Within B3LYP, GaCr₂C in No. 194 is found to have a Cr spin moment of 2.19 μB.
Cr₂HgSe₄ in No. 227 was studied in MS2, where its Cr spin moment equals 2.78 μB. When it is measured, the ordered moment is 3 μB (for Cr, 2 K, saturation magnetization per Cr ion).
Within PBE0, AlCr₂C MAX phase is found to have a Cr spin moment of 1.90 μB and a C spin moment of 0.18 μB.